312 MAX phase Ti3GeC2: theory against experiment

### Lattice constant a
| source | value | notes |
|---|---|---|
| DFT-r2SCAN | 3.091 Å | calculated |
| BLYP | 3.14 Å | calculated |
| r2SCAN+rVV10 | 3.084 Å | calculated |
| PBE0 | 3.068 Å | calculated |
| vdW-DF2 | 3.163 Å | calculated |
| MS2 | 3.08 Å | calculated |
| DFT (LDA) | 3.041 Å | calculated |
| DFT-PBEsol | 3.065 Å | calculated |
| rVV10 | 3.116 Å | calculated |
| DFT-HSE06 | 3.071 Å | calculated |
| PBE+D3 | 3.061 Å | calculated |
| DFT-PBE | 3.096 Å | calculated |
| LAK | 3.11 Å | calculated |
| SCAN | 3.081 Å | calculated |
| experiment | 3.07 Å | - |
| experiment | 3.09 Å | - |
| experiment | 3.08 Å | MAX phase |
| experiment | 3.084 Å | powder, energy-dispersive XRD |

### Debye temperature
| source | value | notes |
|---|---|---|
| DFT-r2SCAN | 718 K | calculated |
| experiment | 725 K | polycrystal, 96% dense, from elastic constants, ultrasonic pulse-echo |
| experiment | 728 K | polycrystal, 95% dense, from elastic constants, resonant ultrasound spectroscopy |
| experiment | 485 K | 312 MAX phase, diffraction |
| experiment | 670 K | 312 MAX phase, calorimetric |

### Bulk modulus
| source | value | notes |
|---|---|---|
| BEEF-vdW | 174 GPa | calculated |
| PET-MAD, Reuss's bound at 300 K, on a structure that the potential relaxed and DFT didn't | 170 GPa | calculated |
| DFT-r2SCAN | 188 GPa | calculated |
| RPA, on the r2SCAN structure | 184 GPa | calculated |
| B3LYP | 174 GPa | calculated |
| PBEsol, Reuss's bound at 300 K, on the crystal relaxed again in that | 182 GPa | calculated |
| r2SCAN+D4 | 191 GPa | calculated |
| DFT-HSE06 | 195 GPa | calculated |
| vdW-DF2 | 149 GPa | calculated |
| PET-OMAD, Reuss's bound at 300 K, on a structure that the potential relaxed and DFT didn't | 166 GPa | calculated |
| PBE0 | 195 GPa | calculated |
| DFT-PBEsol | 190 GPa | calculated |
| SCAN | 191 GPa | calculated |
| DFT (LDA) | 201 GPa | calculated |
| experiment | 197 GPa | powder, diamond-anvil X-ray diffraction |
| experiment | 186 GPa | 300 K, ultrasonic pulse echo |
| experiment | 179 GPa | anvil cell compression |
| experiment | 169 GPa | sound velocities |

### Longitudinal speed of sound
| source | value | notes |
|---|---|---|
| DFT-r2SCAN | 8.28 km/s | calculated |
| experiment | 8230 m/s, or 8.23 km/s | 312 MAX phase |

### Shear modulus
| source | value | notes |
|---|---|---|
| DFT-PBE | 129 GPa | calculated |
| PBE0 | 141 GPa | calculated |
| DFT-PBEsol | 139 GPa | calculated |
| HSE06+D3 | 165 GPa | calculated |
| DFT-HSE06 | 146 GPa | calculated |
| vdW-DF3-opt2 | 134 GPa | calculated |
| vdW-DF-cx | 138 GPa | calculated |
| SCAN | 141 GPa | calculated |
| DFT (LDA) | 145 GPa | calculated |
| optB88-vdW | 128 GPa | calculated |
| r2SCANh | 145 GPa | calculated |
| AM05 | 141 GPa | calculated |
| revTPSS | 140 GPa | calculated |
| revPBE | 124 GPa | calculated |
| experiment | 142 GPa | 300 K, ultrasonic pulse echo |

### Poisson's ratio
| source | value | notes |
|---|---|---|
| DFT-HSE06 | 0.201 | calculated |
| revTPSS | 0.2 | calculated |
| OFR2 | 0.211 | calculated |
| PBE0 | 0.208 | calculated |
| DFT-PBE | 0.205 | calculated |
| SCAN | 0.204 | calculated |
| DFT-r2SCAN | 0.206 | calculated |
| optB86b-vdW | 0.207 | calculated |
| BLYP | 0.213 | calculated |
| r2SCAN+D3 | 0.204 | calculated |
| DFT-PBEsol | 0.206 | calculated |
| AM05 | 0.204 | calculated |
| DFT (LDA) | 0.209 | calculated |
| RPBE | 0.203 | calculated |
| experiment | 0.19 | 300 K, ultrasonic pulse echo |
| experiment | 0.196 | polycrystal, 298 K, resonant ultrasound spectroscopy |

### Highest zone-center phonon (calculated without LO-TO splitting)
| source | value | notes |
|---|---|---|
| PBE0 | 706 cm⁻¹ | calculated |
| AM05 | 681 cm⁻¹ | calculated |
| DFT-r2SCAN | 675.9 cm⁻¹ | calculated |
| r2SCAN0 | 712 cm⁻¹ | calculated |
| r2SCAN+D4 | 681 cm⁻¹ | calculated |
| revTPSS | 676 cm⁻¹ | calculated |
| DFT-HSE06 | 700 cm⁻¹ | calculated |
| DFT-PBEsol | 679 cm⁻¹ | calculated |
| r2SCAN+rVV10 | 681 cm⁻¹ | calculated |
| vdW-DF2 | 612 cm⁻¹ | calculated |
| DFT (LDA) | 692 cm⁻¹ | calculated |
| vdW-DF-cx | 676 cm⁻¹ | calculated |
| vdW-DF3-opt2 | 669 cm⁻¹ | calculated |
| DFT-PBE | 658 cm⁻¹ | calculated |
| experiment | 664 cm⁻¹ | highest Raman-active mode, A1g, Raman spectroscopy |